Q: What does r2SCAN+U shifted to the HSE06 gap give for CaFeGe2O6 (P21/c)?
A: The refractive index n (λ → ∞) is 1.87, the ε_inf is 3.50, the n(589 nm) is 1.91, the double refraction at long wavelengths is 0.023, the birefringence at a wavelength of 589 nm is 0.028 and the direct-transition absorption onset at α = 1 × 10⁴ cm⁻¹ is 3.79 eV.

Task: estimate the r2SCAN+U shifted to the HSE06 gap result for MnWO₄ (No. 14).
Answer: refractive index n (λ → ∞) 2.53, ε_inf 6.39, n(589 nm) 2.77, double refraction at long wavelengths 0.254, birefringence at a wavelength of 589 nm 0.451 and direct-transition absorption onset at α = 1 × 10⁴ cm⁻¹ 1.48 eV
Experimentally, MnWO4 (huebnerite, P2/c) has a refractive index of 2.22 (at 589 nm). Experimentally, MnWO4 (hübnerite, P2/c) has a size of the birefringence of 0.13 (single crystal, at 589 nm). Experimentally, MnWO4 (monoclinic wolframite-type, P2/c) has an electronic permittivity of 5.48 (single crystal, along b, 10 K, polarized infrared reflectivity).

Task: estimate the r2SCAN+U shifted to the HSE06 gap result for NiMoO(PO₄)₂ (No. 62).
Answer: refractive index n (λ → ∞) 1.98, ε_inf 3.93, n(589 nm) 2.14, double refraction at long wavelengths 0.196, birefringence at a wavelength of 589 nm 0.378 and direct-transition absorption onset at α = 1 × 10⁴ cm⁻¹ 2.42 eV

Task: estimate the r2SCAN+rVV10 shifted to the HSE06 gap result for K₄Ce₃PuSe₈ (No. 166).
Answer: refractive index n (λ → ∞) 2.08, ε_inf 4.34, n(589 nm) 2.15, double refraction at long wavelengths 0.133, birefringence at a wavelength of 589 nm 0.162 and direct-transition absorption onset at α = 1 × 10⁴ cm⁻¹ 2.69 eV

Q: What does r2SCAN+rVV10 shifted to the HSE06 gap give for C12H19NO2 (Cc)?
A: The refractive index n (λ → ∞) is 1.66, the ε_inf is 2.74, the n(589 nm) is 1.67, the double refraction at long wavelengths is 0.074, the birefringence at a wavelength of 589 nm is 0.080 and the Abbe number V_d is 61.

Q: What does r2SCAN+rVV10 shifted to the HSE06 gap give for HfSnTe₃ (No. 62)?
A: The refractive index n (λ → ∞) is 3.56, the ε_inf is 12.7, the n(589 nm) is 4.28, the double refraction at long wavelengths is 0.362, the birefringence at a wavelength of 589 nm is 1.040 and the direct-transition absorption onset at α = 1 × 10⁴ cm⁻¹ is 0.96 eV.

Task: estimate the r2SCAN shifted to the HSE06 gap result for AlSnF5 (Immm).
Answer: refractive index n (λ → ∞) 1.60, ε_inf 2.55, n(589 nm) 1.63, double refraction at long wavelengths 0.050, birefringence at a wavelength of 589 nm 0.063 and Abbe number V_d 29

Q: What does r2SCAN+U shifted to the HSE06 gap give for Sr₄Fe₃IrO₁₂ (No. 83)?
A: The refractive index n (λ → ∞) is 2.77, the ε_inf is 7.65, the n(589 nm) is 2.91, the double refraction at long wavelengths is 0.258, the birefringence at a wavelength of 589 nm is 0.445 and the direct-transition absorption onset at α = 1 × 10⁴ cm⁻¹ is 1.59 eV.

Task: estimate the r2SCAN shifted to the HSE06 gap with spin–orbit coupling result for BiAsO₄ (No. 31).
Answer: refractive index n (λ → ∞) 2.10, ε_inf 4.40, n(589 nm) 2.18, double refraction at long wavelengths 0.013, birefringence at a wavelength of 589 nm 0.007 and Abbe number V_d 18
Experiment gives BiAsO4 (tetrarooseveltite, scheelite type, I41/a) a refractive index of 2.2 (at 589 nm, mean index).

Task: estimate the r2SCAN shifted to the HSE06 gap result for Eu₂W₃O₁₂ (No. 15).
Answer: refractive index n (λ → ∞) 1.98, ε_inf 3.90, n(589 nm) 2.03, double refraction at long wavelengths 0.063, birefringence at a wavelength of 589 nm 0.077 and Abbe number V_d 22

Q: What does r2SCAN+rVV10 shifted to the HSE06 gap give for ordered W₀.₇₅Mo₀.₂₅TeSe (No. 156)?
A: The refractive index n (λ → ∞) is 3.72, the ε_inf is 13.8, the n(589 nm) is 4.35, the double refraction at long wavelengths is 0.762, the birefringence at a wavelength of 589 nm is 1.078 and the direct-transition absorption onset at α = 1 × 10⁴ cm⁻¹ is 1.55 eV.

Task: estimate the r2SCAN+rVV10 shifted to the HSE06 gap result for C₂₂H₁₈CuN₂O₁₈Yb₂ (No. 2).
Answer: refractive index n (λ → ∞) 1.65, ε_inf 2.71, n(589 nm) 1.67, double refraction at long wavelengths 0.211, birefringence at a wavelength of 589 nm 0.245 and Abbe number V_d 32

Task: estimate the r2SCAN shifted to the HSE06 gap result for SiO2 (C2221).
Answer: refractive index n (λ → ∞) 1.45, ε_inf 2.11, n(589 nm) 1.46, double refraction at long wavelengths 0.004, birefringence at a wavelength of 589 nm 0.004 and Abbe number V_d 90
Measurements on it find a size of the birefringence of 0.003 (α-tridymite, at 589 nm). Measurements on SiO2 (amorphous) find an electronic permittivity of 2.13 (293 K, square of refractive index). Measurements on SiO2 (quartz, P3121) find a refractive index of 1.544 (at 589 nm, birefringent).

Q: What does r2SCAN shifted to the HSE06 gap give for BaTb₂ZnO₅ (No. 62)?
A: The refractive index n (λ → ∞) is 1.99, the ε_inf is 3.97, the n(589 nm) is 2.03, the double refraction at long wavelengths is 0.019, the birefringence at a wavelength of 589 nm is 0.020 and the Abbe number V_d is 42.

Q: What does r2SCAN+rVV10 shifted to the HSE06 gap give for NH₄InBr₄ (No. 88)?
A: The refractive index n (λ → ∞) is 1.79, the ε_inf is 3.22, the n(589 nm) is 1.84, the double refraction at long wavelengths is 0.004, the birefringence at a wavelength of 589 nm is 0.006 and the Abbe number V_d is 25.

Q: What does r2SCAN+rVV10 shifted to the HSE06 gap give for PSe (C2/m)?
A: The refractive index n (λ → ∞) is 2.66, the ε_inf is 7.08, the n(589 nm) is 2.94, the double refraction at long wavelengths is 0.675, the birefringence at a wavelength of 589 nm is 0.767 and the direct-transition absorption onset at α = 1 × 10⁴ cm⁻¹ is 2.31 eV.

Q: What does r2SCAN+U shifted to the HSE06 gap give for Ca₃FeRhO₆ (No. 167)?
A: The refractive index n (λ → ∞) is 2.17, the ε_inf is 4.69, the n(589 nm) is 2.26, the double refraction at long wavelengths is 0.255, the birefringence at a wavelength of 589 nm is 0.353 and the Abbe number V_d is 13.

Q: What does r2SCAN+rVV10 shifted to the HSE06 gap give for AgAlGeSe4 (I-4)?
A: The refractive index n (λ → ∞) is 2.56, the ε_inf is 6.57, the n(589 nm) is 2.81, the double refraction at long wavelengths is 0.050, the birefringence at a wavelength of 589 nm is 0.029 and the direct-transition absorption onset at α = 1 × 10⁴ cm⁻¹ is 2.61 eV.

Q: What does r2SCAN shifted to the HSE06 gap give for Sr₈Ni₃N₈ (No. 12)?
A: The refractive index n (λ → ∞) is 2.58, the ε_inf is 6.66, the n(589 nm) is 2.92, the double refraction at long wavelengths is 0.464, the birefringence at a wavelength of 589 nm is 0.771 and the direct-transition absorption onset at α = 1 × 10⁴ cm⁻¹ is 1.43 eV.

Q: What does r2SCAN+rVV10 shifted to the HSE06 gap give for C₉H₁₆CuN₂O₇ (No. 2)?
A: The refractive index n (λ → ∞) is 1.60, the ε_inf is 2.56, the n(589 nm) is 1.62, the double refraction at long wavelengths is 0.219, the birefringence at a wavelength of 589 nm is 0.234 and the Abbe number V_d is 48.

Task: estimate the r2SCAN shifted to the HSE06 gap result for MgNbRuAl (No. 216).
Answer: refractive index n (λ → ∞) 4.86, ε_inf 23.6, n(589 nm) 7.00, direct-transition absorption onset at α = 1 × 10⁴ cm⁻¹ 1.65 eV, calculated blueshift of the absorption onset from the bandgap 0.83 eV and direct-transition absorption onset at α = 10 × 10⁴ cm⁻¹ 1.72 eV

Q: What does r2SCAN+U+rVV10 shifted to the HSE06 gap give for CdMn5Br12 (C2/m)?
A: The refractive index n (λ → ∞) is 1.96, the ε_inf is 3.83, the n(589 nm) is 2.00, the double refraction at long wavelengths is 0.043, the birefringence at a wavelength of 589 nm is 0.048 and the Abbe number V_d is 29.

Q: What does r2SCAN shifted to the HSE06 gap give for colemanite (CaB₃O₄(OH)₃·H₂O)?
A: The refractive index n (λ → ∞) is 1.59, the ε_inf is 2.52, the n(589 nm) is 1.60, the double refraction at long wavelengths is 0.035, the birefringence at a wavelength of 589 nm is 0.036 and the Abbe number V_d is 88.
In the lab, it shows a refractive index of 1.592 (colemanite, at 589 nm) and a size of the birefringence of 0.028 (colemanite, single crystal, at 589 nm).

Task: estimate the r2SCAN shifted to the HSE06 gap result for Hg₂CdO₂(SeO₄) (No. 2).
Answer: refractive index n (λ → ∞) 1.96, ε_inf 3.82, n(589 nm) 2.00, double refraction at long wavelengths 0.175, birefringence at a wavelength of 589 nm 0.192 and direct-transition absorption onset at α = 1 × 10⁴ cm⁻¹ 3.62 eV